Simulation summary

GGA-PBEsol predicts that Ba2TaTiO6 (space group No. 123) has a volume of 13 Å³/atom.
r2SCAN+rVV10 gives a random solid solution of Cu2GeTe1.467Se1.533 (space group No. 44) a volume of 24 Å³/atom.
HSE06 hybrid DFT gives RbBO2 (rubidium metaborate) (space group No. 167) a volume of 17 Å³/atom. Experimentally, RbBO2 (R-3c) has a volume of 16.12 Å³/atom (293 K, diffraction).
PET-OMAD-S (machine-learned potential) gives AgAuIn4 (space group P-3m1) (2 + 2 superlattice) a volume of 22 Å³/atom.
GGA-PBEsol predicts that Al3BN4 (space group No. 215) (under 4.5 GPa pressure) has a volume of 9 Å³/atom.
r2SCAN+rVV10 predicts that RbSnI2Br (space group No. 11) has a volume of 43 Å³/atom.
r2SCAN meta-GGA gives Ca2Pt4Si3As (space group No. 115) a volume of 18 Å³/atom.
vdW-DF-cx gives Pb3SiGe4 (space group No. 38) a volume of 29 Å³/atom.